{"compound": "LiPd", "space_group": "P-6m2", "method": "DFT-r2SCAN", "energy above the convex hull [meV/atom]": 0.0, "cohesive energy of the solid [eV per atom]": 3.25, "Fermi-level density of states [per eV per atom]": 0.27, "band-structure Sommerfeld coefficient γ_band [mJ/(mol K²)]": 1.28, "calculated density [g/cm3]": 6.86}
{"compound": "HAsTeO5", "space_group": "P21/c", "method": "r²SCAN+rVV10", "phonon contribution to the entropy (T = 50 K) [J/(mol K)]": 15.2, "phonon contribution to the entropy (T = 100 K) [J/(mol K)]": 44.8, "phonon contribution to the entropy (T = 200 K) [J/(mol K)]": 101.6, "phonon contribution to the entropy (T = 298 K) [J/(mol K)]": 148.8, "phonon contribution to the entropy (T = 600 K) [J/(mol K)]": 256.0, "phonon contribution to the entropy (T = 1000 K) [J/(mol K)]": 347.2}
{"compound": "Ba2PdPt2", "space_group": "C2/c", "method": "DFT-r2SCAN", "energy above the convex hull [meV/atom]": 74, "cohesive energy of the solid [eV per atom]": 4.66, "Fermi-level density of states [per eV per atom]": 0.27, "band-structure Sommerfeld coefficient γ_band [mJ/(mol K²)]": 3.20, "calculated density [g/cm3]": 10.14, "formation energy with SOC [eV per atom]": -0.713}
{"compound": "Fe8GaC4", "space_group": "I4/m", "system": "with the lattice vectors of Fe8GaN4", "method": "PBEsol+DMFT", "Sommerfeld parameter γ [mJ/(mol K²)]": 125.96}
{"compound": "LaPdIn", "space_group": "P-62m", "method": "DFT-r2SCAN", "energy above the convex hull [meV/atom]": 0.0, "cohesive energy of the solid [eV per atom]": 4.36, "Fermi-level density of states [per eV per atom]": 0.91, "band-structure Sommerfeld coefficient γ_band [mJ/(mol K²)]": 6.45, "calculated density [g/cm3]": 8.23}
{"compound": "CsSmO2", "space_group": "P63/mmc", "method": "DFT-r2SCAN", "phonon contribution to the entropy (T = 50 K) [J/(mol K)]": 15.6, "phonon contribution to the entropy (T = 100 K) [J/(mol K)]": 42.8, "phonon contribution to the entropy (T = 200 K) [J/(mol K)]": 88.8, "phonon contribution to the entropy (T = 298 K) [J/(mol K)]": 122.8, "phonon contribution to the entropy (T = 600 K) [J/(mol K)]": 188.4, "phonon contribution to the entropy (T = 1000 K) [J/(mol K)]": 238.4}
{"compound": "Pd2SnSi", "space_group": "Pmn21", "method": "DFT-r2SCAN", "energy above the convex hull [meV/atom]": 25, "cohesive energy of the solid [eV per atom]": 4.52, "Fermi-level density of states [per eV per atom]": 0.26, "band-structure Sommerfeld coefficient γ_band [mJ/(mol K²)]": 2.40, "calculated density [g/cm3]": 8.76, "formation energy with SOC [eV per atom]": -0.483}
{"compound": "Mg6InSn", "space_group": "P4/mmm", "method": "DFT-r2SCAN", "energy above the convex hull [meV/atom]": 30, "cohesive energy of the solid [eV per atom]": 2.11, "Fermi-level density of states [per eV per atom]": 0.37, "band-structure Sommerfeld coefficient γ_band [mJ/(mol K²)]": 7.04, "calculated density [g/cm3]": 3.55, "formation energy with SOC [eV per atom]": -0.124}
{"compound": "sodium sulfocyanate (NaSCN)", "space_group": "Pnma", "method": "DFT-r2SCAN", "phonon contribution to the entropy (T = 50 K) [J/(mol K)]": 12.8, "phonon contribution to the entropy (T = 100 K) [J/(mol K)]": 38.4, "phonon contribution to the entropy (T = 200 K) [J/(mol K)]": 79.2, "phonon contribution to the entropy (T = 298 K) [J/(mol K)]": 108.4, "phonon contribution to the entropy (T = 600 K) [J/(mol K)]": 166.4, "phonon contribution to the entropy (T = 1000 K) [J/(mol K)]": 212.8, "experimental value": "standard entropy = 113 J/(mol K) (rhombic, 298 K)"}
{"compound": "CaMg2Rh", "space_group": "Pnma", "method": "DFT-r2SCAN", "phonon contribution to the entropy (T = 50 K) [J/(mol K)]": 12.0, "phonon contribution to the entropy (T = 100 K) [J/(mol K)]": 42.4, "phonon contribution to the entropy (T = 200 K) [J/(mol K)]": 94.8, "phonon contribution to the entropy (T = 298 K) [J/(mol K)]": 131.2, "phonon contribution to the entropy (T = 600 K) [J/(mol K)]": 198.4, "phonon contribution to the entropy (T = 1000 K) [J/(mol K)]": 248.8}
{"compound": "Sr2PdAs2", "space_group": "C2/m", "method": "r²SCAN+rVV10", "energy above the convex hull [meV/atom]": 45, "cohesive energy of the solid [eV per atom]": 4.01, "Fermi-level density of states [per eV per atom]": 0.43, "band-structure Sommerfeld coefficient γ_band [mJ/(mol K²)]": 5.10, "calculated density [g/cm3]": 5.63}
{"compound": "holmium tin oxide pyrochlore (Ho2Sn2O7)", "method": "DFT-r2SCAN", "phonon contribution to the entropy (T = 50 K) [J/(mol K)]": 18, "phonon contribution to the entropy (T = 100 K) [J/(mol K)]": 62, "phonon contribution to the entropy (T = 200 K) [J/(mol K)]": 153, "phonon contribution to the entropy (T = 298 K) [J/(mol K)]": 230, "phonon contribution to the entropy (T = 600 K) [J/(mol K)]": 395, "phonon contribution to the entropy (T = 1000 K) [J/(mol K)]": 529}
{"compound": "LiFePt6", "space_group": "Fm-3m", "method": "DFT-r2SCAN", "energy above the convex hull [meV/atom]": 0.0, "cohesive energy of the solid [eV per atom]": 5.43, "Fermi-level density of states [per eV per atom]": 0.66, "band-structure Sommerfeld coefficient γ_band [mJ/(mol K²)]": 12.48, "calculated density [g/cm3]": 17.72, "formation energy with SOC [eV per atom]": -0.367}
{"compound": "La5Ir6In11", "space_group": "Cmmm", "method": "DFT-r2SCAN", "energy above the convex hull [meV/atom]": 0.0, "cohesive energy of the solid [eV per atom]": 4.72, "Fermi-level density of states [per eV per atom]": 0.42, "band-structure Sommerfeld coefficient γ_band [mJ/(mol K²)]": 21.8, "calculated density [g/cm3]": 10.12, "formation energy with SOC [eV per atom]": -0.673}
{"compound": "PdAuSe4", "space_group": "P2/m", "method": "DFT-r2SCAN", "energy above the convex hull [meV/atom]": 3, "cohesive energy of the solid [eV per atom]": 3.14, "Fermi-level density of states [per eV per atom]": 0.43, "band-structure Sommerfeld coefficient γ_band [mJ/(mol K²)]": 6.12, "calculated density [g/cm3]": 7.56, "formation energy with SOC [eV per atom]": -0.206}
{"compound": "EuNi2P2", "space_group": "I4/mmm", "method": "DFT-r2SCAN", "energy above the convex hull [meV/atom]": 0.0, "cohesive energy of the solid [eV per atom]": 4.62, "Fermi-level density of states [per eV per atom]": 0.62, "band-structure Sommerfeld coefficient γ_band [mJ/(mol K²)]": 7.35, "calculated density [g/cm3]": 7.52, "experimental value": "Sommerfeld coefficient = 93 mJ/(mol K²) (at a low temperature, from the heat capacity, on a single crystal), density = 7.49 g/cm³ (ThCr2Si2 type, X-ray density, X-ray diffraction)"}
{"compound": "SrCu3Ti4O12", "space_group": "Im-3", "method": "DFT-r2SCAN", "phonon contribution to the entropy (T = 50 K) [J/(mol K)]": 16, "phonon contribution to the entropy (T = 100 K) [J/(mol K)]": 74, "phonon contribution to the entropy (T = 200 K) [J/(mol K)]": 226, "phonon contribution to the entropy (T = 298 K) [J/(mol K)]": 364, "phonon contribution to the entropy (T = 600 K) [J/(mol K)]": 666, "phonon contribution to the entropy (T = 1000 K) [J/(mol K)]": 910}
{"compound": "Cs3Pu2Br7", "space_group": "Cmmm", "method": "r²SCAN+rVV10", "energy above the convex hull [meV/atom]": 55, "cohesive energy of the solid [eV per atom]": 3.57, "Fermi-level density of states [per eV per atom]": 0.11, "band-structure Sommerfeld coefficient γ_band [mJ/(mol K²)]": 3.1, "calculated density [g/cm3]": 5.04, "formation energy with SOC [eV per atom]": -1.838}
{"compound": "EuBi3O4Cl3", "space_group": "I4mm", "method": "r²SCAN+rVV10", "energy above the convex hull [meV/atom]": 11, "cohesive energy of the solid [eV per atom]": 4.18, "Fermi-level density of states [per eV per atom]": 0.40, "band-structure Sommerfeld coefficient γ_band [mJ/(mol K²)]": 10.4, "calculated density [g/cm3]": 7.71, "formation energy with SOC [eV per atom]": -1.766}
{"compound": "V3PtB4", "space_group": "Pmmm", "system": "-3% biaxial strain in the (001) plane", "method": "PBEsol+DMFT", "Sommerfeld parameter γ [mJ/(mol K²)]": 20.008}
{"compound": "Zr6NiSe2", "space_group": "P-62m", "method": "PBEsol+DMFT", "Sommerfeld parameter γ [mJ/(mol K²)]": 12.384}
{"compound": "W8Ru", "space_group": "I4/mmm", "method": "DFT-r2SCAN", "energy above the convex hull [meV/atom]": 102, "cohesive energy of the solid [eV per atom]": 7.69, "Fermi-level density of states [per eV per atom]": 0.69, "band-structure Sommerfeld coefficient γ_band [mJ/(mol K²)]": 14.67, "calculated density [g/cm3]": 18.46, "formation energy with SOC [eV per atom]": 0.100}
{"compound": "La4N2Te3", "space_group": "C2/m", "method": "r²SCAN+rVV10", "CV at 50 K [J/(mol K)]": 92.7, "CV at 100 K [J/(mol K)]": 150.3, "CV at 200 K [J/(mol K)]": 191.7, "CV at 298 K [J/(mol K)]": 207.0, "CV at 600 K [J/(mol K)]": 219.6, "CV at 1000 K [J/(mol K)]": 222.3}
{"compound": "Ta4Nb3", "space_group": "P6/mmm", "method": "PBEsol+DMFT", "Sommerfeld parameter γ [mJ/(mol K²)]": 18.165}